Calculated properties

Within r²SCAN+SOC, electron transport in Sr3GeS4 [Pmn2_1] is found to have a thermopower S with 1e+18 carriers/cm³ at 600 K of -572 μV/K, a thermopower S with 1e+19 carriers/cm³ at 600 K of -374 μV/K, a thermopower S with 1e+20 carriers/cm³ at 600 K of -183 μV/K and a thermopower S with 1e+21 carriers/cm³ at 600 K of -77 μV/K.
Within r²SCAN+U, Li3V5O8 [C2/m] is found to have an E_above_hull of 6 meV atom⁻¹ and a density of 4.56 g cm⁻³.
Within r²SCAN with HSE06 band edges, Hf vacancy in Sr4Hf3SnO12 [P-1] (site 1b at 0 0 0.5, in the growth that favours it most) is found to have a defect formation energy at the valence band maximum (q = 0) of 6.88 eV, a defect formation energy at the valence band maximum (q = -3) of 11.91 eV and a defect formation energy at the valence band maximum (q = -4) of 13.86 eV.
Within r²SCAN+rVV10, S at the Se position (site 2 of 2) in Ge3Se2Te [P3m1] (substituted fraction x = 1/8) is found to have a lattice parameter a of 3.991 Å, a cell length c of 10.53 Å, an average bond length at the dopant site (3 nearest neighbors) of 2.517 Å and a per-atom volume change ΔV/V0 of -0.794 %.
Within GGA-PBEsol, NaBiTi2O6 [R3] is found to have a wavenumber of the lowest-lying optical phonon at the Brillouin zone centre (negative if imaginary) of 101.2 1/cm.
SrAg2ZnIn [Imm2] was studied in r²SCAN, where its bulk modulus B0 equals 56 GPa.
Within HSE06+BSE, LiAgNb2O6 [R3] is found to have an Eb^exc of the direct-exciton ground state of 0.520 eV, a lowest dipole-allowed exciton energy of 3.409 eV and a n_BSE(589 nm) of 2.364.
Within r²SCAN, auerbakhite (Tl2MnAs2S5) is found to have a B/G of 1.64, a compressional wave velocity of 2.65 km s⁻¹, a transverse speed of sound of 1.53 km s⁻¹, an average speed of sound of 1.70 km s⁻¹, a θD of 173 K and a κph,min of 0.37 W/(m K).
Within r²SCAN+rVV10 shifted to the HSE06 gap, C15H18FeLiN [P-1] is found to have a RI at 589 nm (34° from the c axis) of 1.74, a refractive index at 589 nm in a direction 19° from the b axis of 1.75 and a n(589 nm) at 30° from the a axis of 1.86.
Within r²SCAN, Hf4CoZn3 [P4/mmm] is found to have a shear modulus of 53.9 GPa, a Young's modulus E of 142 GPa, a transverse contraction ratio of 0.32, a density of 11.7 g cm⁻³, a bulk modulus B of 129 GPa and a universal anisotropy index A^U of 1.4.
Sc8HfN6 [R-3] was studied in r²SCAN, where its density equals 4.88 g cm⁻³, its energy above the convex hull of competing phases equals 29 meV atom⁻¹, its cohesive energy (E_coh) equals 6.22 eV atom⁻¹ and its total density of states (TDOS) at EF equals 0.33 per eV per atom.
Within r²SCAN, CsK2 [P6_3/mmc] is found to have a bulk modulus B0 of 3 GPa.
Within r²SCAN, YbRh3B2 [P6/mmm] is found to have an interband ε2 at 3 eV of 12 and an interband ε2 at 5 eV of 6.8.
Within r²SCAN, Pd4Pt [I4/m] is found to have a partial DOS of Pd 4d states at EF per eV and Pd atom of 1.19 and a partial DOS of Pt 5d states at EF per eV and Pt atom of 1.31.
Within r²SCAN, Zr2Ru3Sb2 [R3m] (temperature: 600 K) is found to have a lattice contribution to the thermal conductivity parallel to a of 5.9 W/(m K), a κL,b of 5.9 W/(m K) and a κL,c of 5.1 W/(m K).
Li3Rh2Zn [Fddd] was studied in r²SCAN, where its Bader volume averaged over Li sites equals 3.4 Å³, its Bader volume averaged over Rh sites equals 26.6 Å³ and its Bader volume averaged over Zn sites equals 16.8 Å³.
YBiV2O8 [I-4m2] (temperature: 600 K) was studied in r²SCAN, where its phononic part of the thermal conductivity equals 1.9 W/(m K), its κ_lat without phonon-isotope scattering equals 1.9 W/(m K), its lattice thermal conductivity of a polycrystal with 100 nm grains equals 1.7 W/(m K), its lattice heat diffusivity equals 0.71 mm²/s, its isochoric volumetric heat capacity equals 2.74 MJ/(m³ K) and its heat-capacity-weighted anharmonic phonon linewidth as a percentage of frequency equals 7.1.
Within r²SCAN+D3, EuTiO3 [Pm-3m] is found to have an aggregate shear modulus of 117 GPa, a polycrystalline elastic modulus E of 294 GPa, a Poisson coefficient ν in the isotropic approximation of 0.255, a C11 of 377 GPa, a C12 of 112 GPa and a C13 of 112 GPa. When EuTiO3 (Pm-3m) is measured, the Young's modulus is 280 GPa (from the resonant ultrasound elastic moduli of Li et al.), the C11 is 307.2 GPa (cubic perovskite, single crystal, 288 K, resonant ultrasound spectroscopy) and the C12 is 107.1 GPa (at 288 K, by resonant ultrasound spectroscopy, on a single crystal).
Within r²SCAN+D3(BJ), α-BaZrP2O8 is found to have a wavenumber of the lowest-lying optical phonon at the Brillouin zone centre (negative if imaginary) of 43.48 1/cm, an orientationally averaged electronic relative permittivity εr,∞ of 2.911 and a static refractive index n(0) averaged over directions of 1.706.
Ba3Y2Ge2Se4 [R-3m] was studied in r²SCAN+rVV10, where its plasma frequency anisotropy ωp,mid/ωp,max along the principal axes equals 1, its solar absorptance αs (flat surface) equals 63 %, its T_vis (daylight, 200 nm thick film) equals 0.00 %, its plasmonic quality factor −ε1/ε2 at 555 nm equals 0.00, its reflectance at 555 nm equals 23 % and its ΔR between polarizations at 555 nm equals 6 points.
MnNi5 [Cmmm] was studied in r²SCAN, where its shear modulus equals 100 GPa, its Young's modulus E equals 257 GPa, its transverse contraction ratio equals 0.28, its density equals 8.80 g cm⁻³, its bulk modulus B equals 197 GPa and its universal anisotropy index A^U equals 1.0.
Within r²SCAN, Y2Cu [C2/m] is found to have a ΔEf of -0.14 eV atom⁻¹.
wurtzite InSb was studied in PET-OMAD-S+D3(BJ) (machine-learned potential), where its C44 equals 15.71 GPa, its polycrystalline Poisson's ratio ν (Hill average) equals 0.312, its speed of sound (longitudinal, polycrystalline) equals 3.352 km s⁻¹, its polycrystalline shear wave velocity equals 1.752 km s⁻¹ and its Debye temperature from elastic constants equals 181.2 K. As measured, InSb (F-43m) has a Poisson's ratio of 0.298 (isotropic average of measured elastic constants), a longitudinal speed of sound of 3.59 km/s (293 K) and a transverse speed of sound of 1.91 km/s (293 K). As measured, InSb (zincblende, F-43m) has a Debye temperature of 203 K (300 K).
PtAlTaO6 [P42nm] was studied in r²SCAN+SOC, where its ratio of electrical conductivity to relaxation time at 900 K without doping equals 0.0010 ×10¹⁸ per Ω m s.